First-principles data

| compound | space group | case | functional | remark | theoretical smallest direct gap [eV] | expt. |
|---|---|---|---|---|---|---|
| AlAs | - | +4.5% uniaxial strain along [001], other dimensions held | PBE0 | - | 3.054 | unstrained AlAs (F-43m): smallest direct gap = 3.0 eV (approximate) |
| RbLiO | #129 | - | DFT (PBEsol) | doubtful | 1.101 | - |
| PbY₂ZrO₆ | #121 | - | DFT (PBEsol) | - | 2.308 | - |
| KLaS₂ | #166 | +4.5% biaxial strain in the (0001) plane | GW (G0W0@PBE) | - | 4.576 | - |
| cubic perovskite RbZnF₃ | #221 | - | r2SCAN+D4 | - | 6.274 | - |
| LiMgAs | #216 | - | GW (G0W0@PBEsol) | - | 2.606 | - |
| B₂PSb | #115 | - | DFT (PBEsol) | - | 0.634 | - |
| Na2LiAlH6 | Fm-3m | +2% uniaxial strain along [110] | HSE06@PBE | - | 3.838 | - |
| BiSbSe₂I₂ | #31 | -2.25% biaxial strain in the (010) plane | PBE+D3 | - | 1.394 | - |
| rock-salt BaS | - | at 1.5 GPa | PBEsol0 | - | 3.735 | BaS (NaCl structure, Fm-3m) at ambient pressure: smallest direct gap = 3.94 eV (2 K, at X) |
| RuSe2 | Pa-3 | - | HSE03 | - | 1.033 | - |
| B1 RbCl | - | - | PBE0@PBE | - | 7.097 | band gap = 8.2 eV (NaCl type) |
| PbFCl-type LaOCl | - | - | LAK | - | 4.739 | - |
| ZrS2 | P42/nmc | - | DFT (PBE) | - | 0.905 | - |
| ilmenite-type MgGeO₃ | - | at 12 GPa | HSE06@PBE | - | 6.418 | MgGeO3 (Pbca) at ambient pressure: optical gap = 5.68 eV (polycrystal, 295 K, diffuse reflectance) |
| LiBGeO4 | I-4 | at 1.5 GPa | GW (G0W0@PBE) | - | 7.843 | - |